Computed values

r2SCAN meta-GGA gives tetragonal Sc2Ba3O7 (I4/mmm, #139) a magnetic moment per atom of 0.17 μB per atom.
TM gives hexagonal CrCuO2 (P63/mmc, #194) (+1.5% biaxial strain in the (0001) plane) a magnetic moment per atom of 0.75 μB per atom.
r²SCAN+rVV10 predicts that CuHTe (P-1) has a DOS(EF) of 0.22 per eV per atom.
r2SCAN meta-GGA gives tetragonal Cu2RuZr3 (P4/mmm, #123) a magnetic moment per atom of 0.18 μB per atom.
DFT (PBEsol) gives hexagonal CaTe (P63/mmc, #194) a lowest zone-center optical phonon frequency (negative if imaginary) of 84.64 1/cm, a mean κ_lat (T = 300 K) of 5.107 W/(m K), a basal-plane (⊥ c) lattice thermal conductivity at room temperature of 4.716 W/(m K), a lattice thermal conductivity parallel to c (300 K) of 5.888 W/(m K) and a direction-averaged lattice contribution to the thermal conductivity at room temperature with every element isotopically pure of 5.258 W/(m K).
r2SCAN meta-GGA gives the (0001) surface plane of rhombohedral Sb8Te9 (R-3m, #166) a surface formation energy of 0.05 J m-2.
r²SCAN+rVV10 with HSE06 band edges predicts that the hexagonal NbN(10-10)/cubic ZrCoBi(110) contact (remark: this method failed a lab check: a barrier's change between two metals on one substrate) has an n-type SBH of 0.37 eV and a p-type SBH of 0.93 eV.
r²SCAN+rVV10 gives P4/mcc TaTe4(100) on Fm-3m NaCl(110) a shortest interfacial contact distance of 3.14 Å and a dipole potential step across the interface of 0.260 eV.
r2SCAN meta-GGA gives body-centered cubic Mo a logarithmic average phonon frequency ω_log of 23 meV, an Allen–Dynes root-mean-square phonon frequency ω2 of 24 meV, a λ⟨ω²⟩ of 240 meV², an energy below which phonons contribute 50% of the EPC constant λ of 23 meV and a ħω_max of 33 meV.
r2SCAN meta-GGA gives the (001) surface plane of monoclinic NbTaO4 (C2/m, #12) (top layer O, then Ta, from the bulk band edges) a CBM depth below vacuum of 5.13 eV.
r2SCAN meta-GGA gives orthorhombic PtSiSb (Pbca, #61) an energy above hull (E_hull) of 0.0 meV per atom, a cohesive energy of 4.82 eV atom⁻¹, a crystal density of 9.79 g/cm^3 and a DFT+SOC formation energy of -0.507 eV atom⁻¹.
r2SCAN meta-GGA gives Sc5Ni2Ir (I4/mcm) a calculated band-gap energy (incl. SOC) of 0.00 eV.
r²SCAN+rVV10 gives trigonal CaSr2Te3 (P-3m1, #164) an energy above hull (E_hull) of 6 meV per atom, a cohesive energy of 4.27 eV atom⁻¹, a crystal density of 4.69 g/cm^3 and a DFT+SOC formation energy of -1.988 eV atom⁻¹.
BEEF-vdW gives C6I6 (P21/c) a hole effective mass (harmonic mean over directions) of 2.767 mₑ.
r2SCAN meta-GGA gives CsRbRuF6 (P312) an absolute energy difference between the majority- and minority-spin VBMs of 0.72 eV.
PBEsol+DMFT at 600 K with a fixed double counting gives monoclinic Fe3NS2 (C2, #5) (double counting: fixed, bands: pbesol, kelvin: 600) a share of the density of states projected onto magnetic ions at the poorer gap edge in dynamical mean-field theory (0 if there is no gap or a wide band sets it) of 0.00 % and a mean persistent Fe moment (DMFT) of 2.47 μ_B.
Boltzmann equation in r²SCAN predicts that cubic Al3TlTe5 (P213, #198) has a relative coherence contribution to the lattice thermal conductivity at room temperature (r2SCAN) of 24 %, a lattice thermal conductivity anisotropy ratio κ_max/κ_min at room temperature (BTE, r2SCAN) of 1.00, a minimum over directions of the lattice thermal conductivity κl at room temperature from r2SCAN Boltzmann transport of 0.52 W/(m K), a mode-averaged phonon linewidth normalized by frequency at room temperature with the r2SCAN meta-GGA of 1.9 % and a lattice thermal conductivity (κxx + κyy + κzz)/3 at room temperature (r2SCAN, BTE) of 0.52 W/(m K).
r²SCAN+D3(BJ) predicts that triclinic C4H9NO2Se (P-1, #2) (+1% uniaxial strain along [010]) has a mean atomic volume of 8.9 Å3/atom.
r2SCAN meta-GGA predicts that tetragonal InZn3Ba4 (I4/mmm, #139) has a plasma energy of 3.62 eV, a square root of the mean-square Fermi velocity of 5.10 ×10⁵ m/s, a bulk resistivity × electron mean free path of 20.3 ×10⁻¹⁶ Ω m², an ωp,min of 3.49 eV, a plasma frequency along the direction where it is highest of 3.68 eV and a product of bulk resistivity and mean free path (ρ0λ) along the optimal axis of 19.5 ×10⁻¹⁶ Ω m².
r²SCAN with HSE06 band edges predicts that Mg on In's site in InGa7O12 (P-1) (in the growth that favours it most) (remark: further charges may be stable) has a formation energy in the -1 charge state with the Fermi level at the valence band maximum of 2.92 eV.
HSEsol gives orthorhombic OF2 (Pnma, #62) (at 2 GPa) a calculated minimum direct band gap of 5.152 eV.
HSE06 hybrid DFT predicts that monoclinic Ta6ZrC3S6 (C2/m, #12) has a calculated band-gap energy (incl. SOC) of 0.00 eV.
r2SCAN meta-GGA predicts that tetragonal RhNiV2 (P4/mmm, #123) has an ε2 at 3 eV excluding the intraband (Drude) term of 22 and an ε2 at 5 eV excluding the intraband (Drude) term of 8.5.
r2SCAN meta-GGA predicts that rhombohedral Ag17Ca2 (R-3m, #166) has an ε2 at 0.5 eV excluding the intraband (Drude) term of 78, an ε2 at 0.75 eV excluding the intraband (Drude) term of 43, an ε2 at 1 eV excluding the intraband (Drude) term of 33, an ε2 at 1.25 eV excluding the intraband (Drude) term of 13, an ε2 at 1.5 eV excluding the intraband (Drude) term of 7.1 and an ε2 at 2 eV excluding the intraband (Drude) term of 3.2.
r2SCAN meta-GGA predicts that cubic In2Pt2O7 (Fd-3m, #227) has an average net Bader charge per Pt atom of 1.66 e, an average net Bader charge per In atom of 1.97 e and an average net Bader charge per O atom of -1.04 e.
r2SCAN meta-GGA gives tetragonal Rh2Ca2GeSi (P4mm, #99) a ⟨V_Bader⟩(Ca) of 15.0 Å3, a ⟨V_Bader⟩(Rh) of 19.5 Å3, a ⟨V_Bader⟩(Ge) of 26.5 Å3 and a ⟨V_Bader⟩(Si) of 23.7 Å3.
r²SCAN+rVV10 shifted to the HSE06 gap gives triclinic CuI2Br4 (P1, #1) a calculated absorption edge offset above Eg of 0.18 eV, a direct absorption onset at α = 10 μm⁻¹ of 1.11 eV and a photovoltaic efficiency limit of a 0.5 μm film from direct optical transitions of 25.8 %.
r²SCAN+rVV10 gives C2/m TaSb2(10-1) on Fm-3m Rb2S(111) (remark: this method failed a lab check: work of separation) a work of separation W_sep of 0.382 J m-2.
DFT (PBEsol) gives BaCaS2 (R-3m) (-0.8% biaxial strain in the (0001) plane) a total energy per atom referenced to zero strain of 1.017 meV per atom and a mean in-plane stress σ∥ (positive = tensile) of -0.711 GPa.
r2SCAN meta-GGA gives the (10-10) surface of SnAs (P63/mmc) (10.3 Å film) a WF of 4.88 eV.
As measured, Nb (Im-3m) has a plasma energy of 7.21 eV (from infrared Drude fit, optical) and a product of resistivity and mean free path of 3.72 10⁻¹⁶ Ω m² (the material constant of Mayadas et al.). r2SCAN meta-GGA gives Nb (P-1) a plasma energy of 2.55 eV, a square root of the mean-square Fermi velocity of 2.08 ×10⁵ m/s, a bulk resistivity × electron mean free path of 17.0 ×10⁻¹⁶ Ω m², an ωp,min of 2.34 eV, a plasma frequency along the direction where it is highest of 2.82 eV and a product of bulk resistivity and mean free path (ρ0λ) along the optimal axis of 14.8 ×10⁻¹⁶ Ω m².
r2SCAN meta-GGA predicts that BaNiAl (P213) has a ⟨V_Bader⟩(Ba) of 28.8 Å3, a ⟨V_Bader⟩(Ni) of 29.7 Å3 and a ⟨V_Bader⟩(Al) of 17.7 Å3.